ScAlO3 in P63/mmc; r2SCAN meta-GGA; density ρ: 3.85 g/cm^3; energy relative to competing phases: 23 meV per atom; cohesion energy: 6.79 eV atom⁻¹ [experiment: ScAlO3 (perovskite, Pnma): density = 4.28 g/cm³]
ErTl3 in Pm-3m; r2SCAN meta-GGA (remark: 4f moments left out); magnetic moment: 0.00 μB per atom
rock-salt SrO in Fm-3m; PBE+D3(BJ); shear modulus (VRH average): 58.90 GPa; VRH-averaged elastic modulus E: 145.1 GPa; C11: 180.3 GPa; C12: 45.11 GPa; C44: 53.73 GPa; Poisson's ratio from the Hill-averaged bulk and shear moduli: 0.232 [experiment: shear modulus = 58.7 GPa, Young's modulus = 146.9 GPa (240 K, Hill average of single-crystal elastic constants), C11 = 160.1 GPa (rock salt, single crystal), C12 = 45 GPa (NaCl type, single crystal, 298 K, adiabatic), C44 = 55.6 GPa (298 K), Poisson's ratio = 0.235 (isotropic average of measured elastic constants)]
delta′-LiAl3 in Pm-3m; PET-OMat-S (machine-learned potential); E_form: -0.09 eV atom⁻¹
WRuO4 in Cmmm; DFT (PBEsol); E_form: -1.62 eV atom⁻¹
La2Co17 in R-3m, transition: Curie; PBE force theorem, mean field; mean-field Curie temperature from the magnetic force theorem: 1505 K
CaHgO2 in R-3m; the Bethe-Salpeter equation (on r2SCAN's bands); BSE binding energy of the lowest singlet exciton: 0.974 eV; splitting between the lowest singlet and the lowest bright exciton: 573 meV; first bright exciton's total oscillator strength: 3.09 per nm³; E(S1) − E(T1): 426.8 meV
zinc-blende ZnS; DFT (PBEsol); C44: 48.11 GPa; Poisson's ratio from the Hill-averaged bulk and shear moduli: 0.308; longitudinal sound velocity vl (polycrystalline): 5.442 km/s; S-wave velocity of the polycrystalline material: 2.869 km/s; θD^el: 356.3 K [experiment: C44 = 45 GPa (zincblende, 298 K), Poisson's ratio = 0.32 (295 K, Voigt-Reuss-Hill average of measured elastic constants), longitudinal speed of sound = 5.31 km/s (sphalerite, mean value for mineral), transverse speed of sound = 2.56 km/s (sphalerite, mean value for mineral), Debye temperature = 329 K (zinc blende, from elastic constants)]
Zn8I2O15 in P-31m; r2SCAN meta-GGA; atomic volume: 10.6 Å³ per atom
Li5Mg2N3 in R3m; r2SCAN meta-GGA; calculated band gap Eg: 1.58 eV
MgCl2 in Pnma; r2SCAN+rVV10; calculated minimum direct energy gap: 6.14 eV [experiment: MgCl2 (R-3m): band gap = 9.2 eV]
hexagonal Li3P in P63/mmc; PET-OMAD-S (machine-learned potential); shear modulus (VRH average): 34.17 GPa; VRH-averaged elastic modulus E: 79.71 GPa; C11: 98.85 GPa; C12: 21.87 GPa; C13: 1.81 GPa; C33: 109.7 GPa
Ru4GeSi3 in R3, +0.75% [0001] uniaxial strain; GW (G0W0 from PBE) (remark: doubtful: the step to a band edge, which was taken from another method's bands, may not hold here); calculated band gap Eg: 0.28 eV
Au2CuIn in P3m1; DFT (PBEsol); C33: 193.8 GPa; C44: 35.81 GPa; direction-averaged Drude plasma frequency: 6.514 eV; ab-plane unscreened plasma frequency: 6.426 eV; intraband plasma energy for polarisation parallel to the c axis: 6.688 eV; ⟨ρλ⟩ (orientational average): 12.42 10⁻¹⁶ Ω m²
hcp Mg in P63/mmc; DFT (PBEsol); θD^el: 393.6 K [experiment: Debye temperature = 318 K (hexagonal)]
AlB2-type YB2 in P6/mmm, +2% uniaxial strain along [11-20]; DFT (PBEsol); lowest q = 0 optical phonon frequency ν_opt (minus sign if imaginary): 353.2 cm^-1; electron-phonon coupling constant λ: 0.384; mean free path le of conduction electrons at 300 K: 9.777 nm
CaMn(CO3)2 in R-3, start: r²SCAN; G0W0 from r2SCAN; r2SCAN+G0W0 band gap: 6.75 eV; minimum spin-conserving direct band gap (r2SCAN+G0W0): 6.77 eV; energy separation between spin-up and spin-down conduction band edges from one-shot GW on r2SCAN: 0.00 eV; quasiparticle spin splitting of the VB edge in r²SCAN-based G_0W_0: 0.00 eV
Ca2Pt3 in R-3m; r2SCAN meta-GGA; density ρ: 10.52 g/cm^3; cohesion energy: 5.10 eV atom⁻¹; N(EF): 0.578 per eV per atom
rhombohedral BaTiO3 in R3m, -1.5% uniaxial strain along [0001]; DFT (PBE); atomic volume: 13.3 Å³ per atom [experiment: unstrained BaTiO3 (R3m): volume = 12.84 Å³/atom (diffraction)]
Ti3NiSi8 in Amm2; r2SCAN meta-GGA; density ρ: 4.12 g/cm^3; energy relative to competing phases: 37 meV per atom; cohesion energy: 5.13 eV atom⁻¹; N(EF): 0.24 per eV per atom
InAlO3 in R3c; a hybrid's calculation of manganese's light (HSE06 ΔSCF on r2SCAN+U's structure, scaled to measurement); photon energy of the ²E_g → ⁴A_2g line of tetravalent manganese: 1.82 eV
NiSi3P4 in I-42m; DFT (PBEsol); cell length a: 5.163 Å; cell parameter along the c axis: 10.35 Å; density ρ: 3.211 g/cm^3; mean nearest-neighbour distance: 2.191 Å; distance from phosphorus to the closest atom in its first coordination shell: 2.142 Å; first-shell P bond distance (max.): 2.280 Å [experiment: a = 5.16, c = 10.35 Å]
B2AsSb in R3m, under an applied pressure of 4 GPa; HSE06@PBE; calculated band gap Eg: 1.20 eV
CsPbSb in Imm2; r2SCAN meta-GGA; atomic volume: 43.3 Å³ per atom
NaCo4O5 in Pm; r2SCAN+U; density ρ: 5.89 g/cm^3
Li5CuSn2 in I-42d; r2SCAN meta-GGA; density ρ: 4.23 g/cm^3; energy relative to competing phases: 18 meV per atom; cohesion energy: 2.65 eV atom⁻¹; N(EF): 0.30 per eV per atom
Be2MoI2Cl5 in Pc; r2SCAN+U; density ρ: 2.98 g/cm^3; energy relative to competing phases: 36 meV per atom
Ca2InS2Br3 in C2/m; r2SCAN+rVV10; E_form: -1.80 eV atom⁻¹
TlBiS2 in R-3m; GW (G0W0 from PBEsol); calculated smallest direct gap: 0.527 eV [experiment: band gap = 0.4 eV]
Li2(OH)Cl in Cmcm; r2SCAN+rVV10; E_form: -1.85 eV atom⁻¹
Ca2BiO2(AsO4) in Cmc21; DFT (PBE); atomic volume: 15.3 Å³ per atom [experiment: volume = 14.75 Å³/atom (diffraction)]
RbLuS2 in R-3m; HSE06 hybrid DFT; calculated band gap Eg: 3.23 eV [experiment: RbLuS2 (R-3m): optical gap = 4.0 eV (at room temperature, from photoluminescence excitation spectra, on an Eu-doped single crystal)]